DFT results

[DFT-r2SCAN] tantalum niobium oxide (Ta₃NbO₆) in P1̄, no. 2, uniaxially strained by +2.4% along [100]: directionally averaged hole effective mass (harmonic mean) = 1.522 m_e, energy difference ΔE with respect to the unstrained lattice = 5.641 meV/atom, uniaxial stress (tension positive) = 5.628 GPa
[DFT-r2SCAN] Chevrel-phase Mo₆YS₈, S 2p core level, reference: 2H-TaS2, in space group 194: binding energy with respect to E_F = 161.50 eV, chemical shift of the core level = 0.69 eV, ΔBE (initial-state contribution) = 0.59 eV, BE shift due to core-hole screening = 0.09 eV
[DFT-r2SCAN] Ag₂Y₂Te₃Se in P3̄m1, no. 164: m_e* = 0.45 m_e
[DFT-HSE06] wurtzite GaN in P63mc, interstitial F next to interstitial F (remark: the host may rearrange around F_i–F_i(+2); a lower state of F_i–F_i(+2) may be missing; shallow levels aren't counted): q_max (most positive stable charge) = 2 e
[DFT-r2SCAN] iron cobalt germanide (FeCo₂Ge₂) in Pmma, no. 51, neutral germanium vacancy defect (Vac_Ge), Wyck. 2f, frac. coords [0.25, 0.5, 0.8], Ge-rich regime (remark: ends as Co on Ge's site beside a vacancy of Co): formation energy = 1.75 eV
[DFT-r2SCAN] yttrium platinum sulfide (Y₄PtS₂) in Cmcm, no. 63: total spin moment (SOC included) = 0.46 μB per formula unit
[r2SCAN shifted to the HSE06 gap] Bi2MoO6 in P42/mnm: computed energy difference ΔE (absorption onset minus band gap) = 0.21 eV, direct-transition absorption onset at α = 10 × 10⁴ cm⁻¹ = 2.04 eV, α_direct at λ = 589 nm = 13 per μm, maximum theoretical PV efficiency for a 0.5-micrometer-thick absorber (direct absorption only) = 22.9 %
[DFT-r2SCAN] In5Ga2Sb7 in R3m: atomic volume = 33.4 A^3/atom
[r2SCAN with HSE06 band edges] iridium antimonide (IrSb₂) in P2₁/c, no. 14, selenium-on-antimony substitution (Se_Sb), 4e (0.16, 0.64, 0.32) (remark: further charges may be stable): full width at half maximum of the emission band at room temperature for hole capture at charge -1 = 0.22 eV
[HSE06+D3] erbium bismuth tungsten oxide (ErBiW₂O₉) in Pnma, no. 62 (remark: 4f levels left out): computed E_g^dir = 4.30 eV
[DFT-r2SCAN] lithium cerium silver selenide (LiCeAgSe₃) in P2₁/m, no. 11: m_e* = 45.00 m_e
[r2SCAN+rVV10] cesium strontium calcium iodide (Cs₂SrCaI₆) in Fm3̄m, no. 225: closest Ca–I contact distance = 3.05 Å, closest Sr–I contact distance = 3.18 Å, closest Cs–I contact distance = 4.41 Å
[evGW0@r2SCAN] silver thiophosphate in Pmn2₁, no. 31, under biaxial strain of +1% in the (100) plane: computed direct gap E_g,dir = 2.128 eV [observed: unstrained Ag3PS4 (Pmn21): band gap 2.43 eV (powder, diffuse reflectance)]
[DFT-HSE06] sodium rhenium chloride (NaReCl₆) in C2/m, no. 12: computed energy gap = 1.08 eV
[DFT-r2SCAN] rubidium radium fluoride (RbRa₄F₁₀) in I4/mmm, no. 139: DOS at E_F = 0.96 per eV per atom
[DFT-r2SCAN] chromium gallium nitride (Cr₂GaN) in P6₃/mmc, no. 194, (101̄3) facet: surface energy σ = 1.73 J/m^2